| Crystal | Symmetry | System | measured | Method | Remark | Result |
|---|---|---|---|---|---|---|
| diamond cubic Si | Fd-3m, #227 | complex formed by interstitial chlorine and sulfur at a substitutional site | - | HSE06 | - | defect magnetic moment μ in the q = +1 state 0 μ_B; defect magnetic moment μ in the q = 0 state 1 μ_B |
| Rb₂SrTe₂O₆ | R-3m, #166 | - | - | HSE06 | - | calculated electronic band gap 4.82 eV |
| VBF₅ | C2/c, #15 | - | - | r2SCAN+U | - | calculated minimum direct band gap 3.37 eV |
| BaPtTeO6 | P312 | at 600 K | - | r2SCAN | - | lattice thermal conductivity κL of an individual 100 nm crystallite along the a axis 4.1 W/(m·K); intragranular κ_lat along the b axis (grain size 100 nm) 4.1 W/(m·K); lattice thermal conductivity along the c axis within a single 100 nm grain 1.6 W/(m·K) |
| MnCN₂ | P6₃/mmc, #194 | - | MnCN2 (R-3m): band gap = 3.4 eV (powder, 295 K, N K-edge X-ray emission and absorption) | r2SCAN | not the ground state | calculated electronic band gap 0.97 eV |
| TiCu₂Ag₂S₄ | I-42m, #121 | - | - | r2SCAN | - | me* in the ab plane 1.9 m_e; electron effective mass along c 2.0 m_e |
| C₁₇H₁₇N₃O₃ | P-1, #2 | - | - | r2SCAN+rVV10 | - | mean atomic volume 8.8 A^3/atom |
| 2H-WS2 | P63/mmc | Tm on W's site | - | HSE06 | further charges may be stable; 4f levels left out | (0/−1) thermodynamic transition level above the valence band edge 0.10 eV |
| Ir₄MgB₄ | P4₂/n, #86 | - | - | r2SCAN | - | mean imaginary part of the interband dielectric function from 800 to 2500 nm 13 |
| PtSe | P4₂/m, #84 | - | - | r2SCAN | - | mean atoms-in-molecules (AIM) basin volume for Pt 21.0 Å³; mean atoms-in-molecules (AIM) basin volume for Se 18.7 Å³ |
| PdV₅ | Cmmm, #65 | -2.25% [001] uniaxial strain | - | MEAM (force field) | doubtful: it relaxed to a cell whose proportions differ from the given one's by over 8% | lowest ω_opt(Γ) (< 0 if imaginary) 139.2 1/cm |
| monolayer WSSe (S side down) on a ZrC(100) electrode | - | - | - | r2SCAN+rVV10 with HSE06 band edges | this method failed a lab check: a barrier's change between two contacts, against spectra | n-type barrier height 0.193 eV; p-type barrier height 1.737 eV |
| Al₂Co₃Si₃(001) surface | P-1, #2 | a half-occupied layer of Si termination above Co and Si | - | r2SCAN | - | work function Φ 4.70 eV |
| MgCoCm₂O₆ | P2₁/c, #14 | - | - | r2SCAN+U | - | average Mg Bader charge 1.75 e; average Co Bader charge 1.68 e; average Bader charge of Cm 2.13 e; average O Bader charge -1.28 e |
| HfGeTe₃ | Pnma, #62 | - | - | r2SCAN+rVV10 | with spin-orbit coupling | E_hull (compound itself excluded from the hull) 43 meV atom⁻¹ |
| PdTa₂Ti₅ | Fmm2, #42 | - | - | r2SCAN | - | Drude plasma energy ħΩ_p 3.79 eV; root-mean-square Fermi velocity 2.96 ×10⁵ m/s; product of resistivity and mean free path 11.1 ×10⁻¹⁶ Ω m²; ħω_p,min 3.46 eV; plasma frequency along the direction where it is highest 4.20 eV; ρλ product along the best axis 8.99 ×10⁻¹⁶ Ω m² |
| Al₄CaS₇ | Pmn2₁, #31 | - | - | r2SCAN | - | highest infrared-active longitudinal optical mode frequency 544 1/cm |
| VI₂ | R-3m, #166 | - | VI2 (CdI2 type, P-3m1): formation enthalpy = -63 kcal/mol, or -0.911 eV/atom (298 K) | r2SCAN+U+rVV10 | - | formation energy from the elements -0.77 eV atom⁻¹ |
| W₂V₂Nb₃ | C2/m, #12 | - | - | r2SCAN | - | ε″ (interband, 3 eV) 20; ε″ (interband, 5 eV) 19 |
| R-3m Bi(0001) on P63/mmc K3Sb(0001) | - | - | - | r2SCAN+rVV10 | this method failed a lab check: work of separation | work of interfacial separation 0.402 J m-2 |
| Ir₂MoGe₃ | Pmc2₁, #26 | - | - | r2SCAN | - | colour parameter L* 72; redness (a*) 0.00; CIE b* 2; C* 2 |
| BiSF | Pnma | electrons | - | r2SCAN with spin–orbit coupling | - | maximum PF/τ at 300 K 12 ×10¹⁰ W/(m K² s); maximum PF/τ at 600 K 24 ×10¹⁰ W/(m K² s); maximum PF/τ at 900 K 36 ×10¹⁰ W/(m K² s) |
| NiTiGe | Pnma, #62 | (001) biaxial strain, ε = +0.75% | - | r2SCAN+rVV10 | - | strain energy Es 1.424 meV atom⁻¹; mean in-plane normal stress in the tension-positive convention 2.215 GPa |
| MgFeB4 | Cmmm | - | - | r2SCAN | - | shear modulus G 169 GPa; Young's modulus 398 GPa; Poisson's ratio σ 0.18; mass density 4.03 g/cc; inverse volume compressibility 204 GPa; elastic anisotropy index Aᵁ 0.22 |